Crystal & Space group & System & Functional & Remark & Result & measured \\
\hline
α-NiMoO$_4$ & - & (11$\bar{1}$) surface plane, outermost layer 3 O, subsurface Mo, from the bulk band edges & HSE06 & - & valence band maximum below the vacuum level 8.65 eV & - \\
Na$_3$GaB$_4$O$_9$ & P2$_1$/m & - & r2SCAN & - & maximum polar LO phonon wavenumber 1454 cm⁻¹ & - \\
NaYTiO4 & Pbcm & (011) surface, ending in 2 O over Na2Y2Ti2O4 & r2SCAN & - & γ$_{surf}$ 1.08 J m⁻² & - \\
K$_3$CeSc$_3$Se$_8$ & R$\bar{3}$m & - & r2SCAN+rVV10 & - & potassium 3p occupation number per atom 6.0; occupied K 3p band center relative to the valence band maximum -13.32 eV; cerium 5d occupation number per atom 2.2; cerium 4f occupation number per atom 1.0; occupied Ce 4f band center relative to the valence band maximum -0.65 eV; scandium 3d occupation number per atom 1.6 & - \\
MgTiN$_2$ & R$\bar{3}$m & - & r2SCAN & - & E_above_hull 0.0 meV atom⁻¹; E$_{coh}$ 5.56 eV/atom; ρ$_{calc}$ 4.26 g/cm³ & - \\
Li$_3$FeN$_2$ & Ibam & - & r2SCAN & - & rms displacement of N along the a axis at 298 K 0.072 angstrom; r.m.s. amplitude of vibration of nitrogen parallel to the b axis at 298 K 0.073 angstrom; √⟨u_c²⟩ of N at 298 K 0.072 angstrom & - \\
La$_4$PtAu & P2$_1$/m & - & r2SCAN & - & elastic modulus c$_{44}$ 21.2 GPa; elastic modulus c$_{55}$ 22.9 GPa; elastic modulus c$_{66}$ 10.1 GPa; elastic modulus c$_{15}$ -12.3 GPa; elastic modulus c$_{25}$ -0.2 GPa; elastic modulus c$_{35}$ 0.1 GPa & - \\
Sr$_3$P$_4$ & Fdd2 & Ge substitutional on P, 16b position, fractional coordinates 0.08, 0.5, 1.0, optimal growth conditions for forming the defect & r2SCAN+rVV10 with HSE06 band edges & - & formation energy at the VBM for charge state +1 0.66 eV; formation energy at the VBM for charge state 0 0.99 eV; formation energy at the VBM for charge state -1 1.78 eV & - \\
BaCoO$_2$ & P3$_1$21 & u: 8.1, double counting: following, bands: pbesol, kelvin: 600 & PBEsol+DMFT at 600 K with U = 8.1 eV, paramagnetic & - & DMFT spectral gap in the paramagnetic state 2.7 eV; largest screened local moment along one axis from paramagnetic DMFT 2.84 μB; largest equal-time local moment along one axis in DMFT 2.87 μB & - \\
Ge$_5$SSe$_3$Te & R3m & - & PET-OMAD-S (machine-learned potential) & - & lowest zone-centre optic mode frequency (negative when imaginary) 43.18 cm⁻¹ & - \\
La$_2$RhPtGe$_4$ & Amm2 & - & r2SCAN & - & V$_{zz}$(Rh) -2.88 ×10²¹ V/m²; EFG asymmetry (Rh) 0.54 & - \\
Na$_3$Tl$_2$I$_5$ & R$\bar{3}$m & - & r2SCAN+rVV10 & - & avg. Bader vol. (Na) 10.3 Å^3; avg. Bader vol. (Tl) 33.3 Å^3; avg. Bader vol. (I) 53.2 Å^3 & - \\
KVOF$_3$ & C2/m & - & r2SCAN+U & - & conduction-band density-of-states effective mass 20 m_0; effective density of states for electrons at room temperature 2.2e+21 cm^-3; energy offset of the next same-spin conduction band 0.00 eV; valence band DOS mass 34 m_0; effective density of states in the valence band at room temperature 5.1e+21 cm^-3; splitting between the top valence band and the next same-spin band 0.01 eV & - \\
Cs$_2$CdGe$_3$S$_8$ & P2$_1$2$_1$2$_1$ & - & LAK & - & cell volume per atom 30.0 A^3/atom & volume 28.32 Å³/atom (293 K, diffraction) \\
ScGeSbO6 & P42nm & Sc vacancy, in the growth that favours it most & r2SCAN with HSE06 band edges & - & formation energy at the VBM for charge state +1 5.20 eV; formation energy at the VBM for charge state 0 6.32 eV; formation energy at the VBM for charge state -2 8.67 eV; formation energy at the VBM for charge state -3 10.39 eV & - \\
Sr$_2$GaTaO$_6$ & I4/m & electrons as charge carriers & HSE06 with spin–orbit coupling & - & maximum PF/τ at room temperature 10 ×10¹⁰ W/(m K² s); maximum PF/τ at 600 K 30 ×10¹⁰ W/(m K² s); maximum PF/τ at 900 K 44 ×10¹⁰ W/(m K² s) & - \\
Nb$_5$N$_6$ & P6$_3$/mcm & - & r2SCAN & - & orientation-averaged linear CTE (100 K) 2.6 ×10⁻⁶ K⁻¹; orientation-averaged linear CTE (200 K) 4.8 ×10⁻⁶ K⁻¹; orientation-averaged linear CTE (300 K) 6.1 ×10⁻⁶ K⁻¹; orientation-averaged linear CTE (400 K) 6.8 ×10⁻⁶ K⁻¹; orientation-averaged linear CTE (500 K) 7.2 ×10⁻⁶ K⁻¹; orientation-averaged linear CTE (700 K) 7.7 ×10⁻⁶ K⁻¹ & - \\
Cu$_2$MoSe$_4$ & I$\bar{4}$2m & holes in the valence band & HSE06 with spin–orbit coupling & - & absolute Seebeck coefficient S(T = 300 K) at doping level N = 1e+18 cm⁻³ 515 uV/K; absolute Seebeck coefficient S(T = 300 K) at doping level N = 1e+19 cm⁻³ 319 uV/K; absolute Seebeck coefficient S(T = 300 K) at doping level N = 1e+20 cm⁻³ 147 uV/K; absolute Seebeck coefficient S(T = 300 K) at doping level N = 1e+21 cm⁻³ 65 uV/K & - \\
La$_2$PtCu & P2$_1$/m & - & r2SCAN & - & E$_{form}$ -0.73 eV/atom & - \\
CsNdTe$_2$ & P6$_3$/mmc & - & HSE06 & 4f levels left out & computed minimum direct band gap 2.55 eV; computed band gap including spin-orbit coupling 1.58 eV & - \\
SrCaGa$_2$Al$_2$ & P$\bar{3}$m1 & - & r2SCAN & - & max. NQR freq. (Al) 2.72 MHz & - \\
Mg$_3$AuAg$_2$ & P4/mmm & - & HSE06 & - & compression modulus 69 GPa & - \\
Ga$_3$BP$_4$ & P$\bar{4}$m2 & - & vdW-DF & - & average electron effective mass 0.37 m_0 & - \\
Dy2CBrCl & P3m1 & - & r2SCAN+rVV10 & - & conduction-band density-of-states effective mass 1.5 m_0; effective density of states for electrons at room temperature 4.6e+19 cm^-3; energy separation to the next conduction band 3.43 eV & - \\
C$_{12}$H$_{13}$N$_2$O$_8$V & P$\bar{1}$ & - & r2SCAN & - & electronic band gap at the r2SCAN level without SOC 3.32 eV & - \\
Ag2SiS3 & Cmc21 & holes & HSE06 with spin–orbit coupling & - & maximum PF/τ at room temperature 7.1 ×10¹⁰ W/(m K² s); maximum PF/τ at 600 K 17 ×10¹⁰ W/(m K² s); maximum PF/τ at 900 K 30 ×10¹⁰ W/(m K² s) & - \\
ordered Sr$_{0.5}$Ca$_{0.5}$P & P$\bar{6}$2m & holes in the valence band & HSE06 with spin–orbit coupling & - & maximum PF/τ at room temperature 5.8 ×10¹⁰ W/(m K² s); maximum PF/τ at 600 K 16 ×10¹⁰ W/(m K² s); maximum PF/τ at 900 K 27 ×10¹⁰ W/(m K² s) & - \\
Y6PtSb2 & P-62m & - & r2SCAN+rVV10 & - & slope of ln(magnetic moment) vs. ln(volume) 0.32; bulk modulus B 70.2 GPa & - \\
AlCrO$_4$ & Cmmm & - & r2SCAN+U & - & cell volume per atom 9.1 A^3/atom & - \\
TiAl3-type Pd$_3$In & - & - & r2SCAN & - & dω_max/dP 3.2 cm-1/GPa; −∂ln ν/∂ln V for the topmost phonon mode 2.59; minimum mode Grüneisen parameter γ$_{min}$ (ω ≥ 50 cm-1) 2.4; B$_0$ 160 GPa & - \\
Ti$_3$S$_2$SeTe$_3$ & R3 & - & LDA & doubtful: it includes the strain energy of another functional's geometry & E$_{form}$ -1.05 eV/atom & - \\
CuGaTeSe & I2$_1$2$_1$2$_1$ & Pd substitutional on Ga & r2SCAN+rVV10, against HSE06's band edges & - & acceptor CTL w.r.t. VBM 0.24 eV; deepest defect level measured from the nearest band edge 0.24 eV & - \\